First-principles data

compound	symmetry	case	method	remark	volume [Å³ per atom]	expt.
CsTlTe	P3m1	-	SevenNet-0 (machine-learned potential)	doubtful: it relaxed to a cell whose proportions differ from the given one's by over 8%	46.0	-
HfGeO4	I41/a	-	DFT (PBEsol)	-	10.3	volume 10.34 Å³/atom (diffraction)
TaMo3	P4/mmm, #123	-	EAM (force field)	-	16.1	-
Y6BiS3	P21/m, #11	-	r2SCANh	-	25.7	-
NaCoRhF6	P312, #149	-	r2SCAN+U	-	12.9	-
Ge3Sn3Si2	Cm, #8	-	DFT (r2SCAN)	-	26.2	-
La2Sc2Sn2N	I4/mmm, #139	-	DFT (PBEsol)	-	23.7	-
MoB3	C2/m, #12	-	HSE03+SOC	-	8.4	-
Cd3S2Te	P3m1, #156	-	hybrid DFT (HSE06)	-	28.5	-
InGaSTe	Ima2	at 6 GPa	PBE0	-	23.4	-
Y4Ti3SnO14	R-3m, #166	-	DFT (r2SCAN)	-	12.0	-
SrZnTeO5	C2/c, #15	-	r2SCANh	-	13.5	-